crystal  space group  case  measured  theory  result
MgZrTa2O8  C2/c  -  -  r2SCAN meta-GGA  magnetic moment 0.00 μB/atom
ScNi2Sn  P6_3/mmc  -  ScNi2Sn (Fm-3m): volume = 15.10 Å³/atom (diffraction)  a learned potential, on a structure that the potential relaxed and DFT didn't  volume by a learned potential, on a structure that it relaxed and DFT didn't 15.72 Å³ per atom; formation energy by a learned potential, on a structure that it relaxed and DFT didn't -0.591 eV per atom; energy above rivals by a learned potential, on a structure that it relaxed and DFT didn't 37 meV per atom
Li  Fm-3m  +3.6% biaxial strain in the (110) plane, other dimensions held  -  SevenNet-l3i5 (machine-learned potential)  energy relative to the unstrained cell 4.501 meV/atom; mean in-plane stress, positive in tension 0.960 GPa
Pb6S5Te  P3m1  -  -  MACE-MPA-0 (machine-learned potential)  lowest optical phonon at the zone centre (negative if imaginary) 16.49 cm⁻¹
Nb3Re3AlSi2  P-62m  -  -  DFT (PBE)  magnetic moment 0.00 μB/atom
antifluorite Rb2Te  Fm-3m  -  -  PET-OMAD-S (machine-learned potential)  volume 49.9 Å³/atom
PmNiO3  P21/m  -  -  r²SCAN+U  formation energy -2.32 eV/atom
LiSr2ReO6  I4/m  -  -  r²SCAN with independent particles and HSE06's gap, at long wavelengths  long-wave birefringence by independent particles 0.003; long-wave refractive index by independent particles 2.22
LaScSe3  Pnma  -  -  r2SCAN meta-GGA  volume 25.9 Å³/atom
ferroelectric perovskite CdTiO3  Pna2_1  -  CdTiO3 (orthorhombic distorted perovskite, Pnma): static permittivity = 250 (298 K)  r2SCAN meta-GGA  static dielectric constant 109.6
HgIBr  Cmc2_1  -  -  rev-vdW-DF2  lattice energy 79.2 kJ/mol
CuPt-ordered In0.5Al0.5P  R3m  -  -  GFN1-xTB (tight binding)  volume 23.8 Å³/atom
RbLaV2O6  P4/mmm  -  -  r²SCAN+U  density 4.60 g/cm³
Cs2NaBiBr6  I4/m  -  -  HSE06 hybrid DFT  calculated least direct gap 4.17 eV; calculated band gap with spin-orbit coupling 3.13 eV
delta-WC  -  +3% biaxial strain in (0001), no Poisson relaxation  -  SevenNet-0 (machine-learned potential)  energy relative to the unstrained cell 44.34 meV/atom; mean in-plane stress, positive in tension 20.61 GPa
rock-salt YSe  -  -  bulk modulus = 82 GPa (powder, high-pressure energy-dispersive XRD)  DFT (PBE)  bulk modulus 79 GPa